Computed values

Crystal; Space group; Case; Method; Average volume per atom [Å³ per atom]; experiment
zinc-blende CdS; F-43m; +0.75% uniaxial strain along [111]; PET-OMAD-S (machine-learned potential); 24.8; unstrained CdS (F-43m): volume 24.81 Å³/atom (diffraction)
La2ZnGaSiAsO2; #160; -; r2SCAN; 19.6; -
Fr2Rb3IO6; #12; -; r2SCAN; 21.3; -
Ca5Mn4O9; #8; -; r2SCAN+U; 12.4; -
Ag2MnAlS4; C2; -; PBEsol; 20.6; -
Mg11Cu4In9; Cmmm; -; r2SCAN; 20.4; -
Y2Rh2In; Immm; -; HSE06; 21.2; -
SrLa3Mg4; #141; -; PBEsol; 31.0; -